Calculated properties

crystal	space group	case	functional	remark	cell volume per atom [Å3/atom]	measured
HfVN2	Pmmn	-	DFT-HSE06	not the ground state; doubtful	10.3	-
MgLu3O	Pm-3m	-	DFT-r2SCAN	-	20.6	-
Ca1 Co1 Ni1 Sn2	I-4m2, tetragonal	-	optPBE-vdW	-	20.8	-
Ti1 U1	P6/mmm, hexagonal	-	DFT-r2SCAN	-	18.1	-
Al1 Hf1 O6 Sr2	Fm-3m, cubic	-	DFT-r2SCAN	-	12.3	-
SnGeSi6	Pmm2	at 4 GPa	DFT (LDA)	-	20.8	-
Tl3La2BiSe6	C2/m	-	r²SCAN+rVV10	-	31.0	-
Ag2 Sr1	P6/mmm, hexagonal	-	DFT-r2SCAN	-	26.6	Ag2 Sr1 (Imma): volume 25.57 Å³/atom (diffraction)
As1 Br2 Cl4 Cs2 Na1	I4/mmm, tetragonal	-	r²SCAN-L	-	30.4	-
α-quartz SiO2	P3221	+2% biaxial strain in the (0001) plane	PET-OMAD-S (machine-learned potential)	-	13.3	unstrained SiO2 (P3121): volume 12.58 Å³/atom (diffraction)
In1 Mn1 Pd3	C2/c, monoclinic	-	DFT-r2SCAN	-	15.9	-
Ga16 Re1 Zr31	Fmm2, orthorhombic	-	DFT-r2SCAN	-	20.1	-
Co3Ru	P-6m2	-	PET-OMat-S (machine-learned potential)	-	11.7	-
Ga1 N1 Ti3	P4/mbm, tetragonal	-	DFT-r2SCAN	-	13.7	-
tetragonal Mo2N	-	-	OFR2	-	11.8	volume 11.76 Å³/atom (diffraction)
ordered WTiS0.5Te3.5	P3m1, trigonal	-	r²SCAN+rVV10	-	25.7	-
Zr3TiO	Pm-3m	-	DFT-r2SCAN	-	18.0	-
ordered CdTe0.25Se0.75	Pm-3m, cubic	-	DFT-PBEsol	-	23.6	-
ordered GaAs0.5Sb0.5	Cm, monoclinic	under uniaxial strain of +3% in the [100] direction	DFT-PBEsol	-	26.0	-
Mn2 O8 Pd3	C2/m, monoclinic	-	r²SCAN+U	-	11.8	-
C4H2N5O6Rb	Pc	-	r²SCAN+rVV10	-	11.7	volume 12.11 Å³/atom (170 K, diffraction)
La4Ag3Sn	I4/mmm	-	DFT-r2SCAN	-	28.7	-
alpha-MnAs	-	-	DFT-r2SCAN	-	17.3	MnAs (Pnma): volume 16.73 Å³/atom (diffraction)
Ni1 Pt1 W1	P4/nmm, tetragonal	-	GAM	-	14.2	-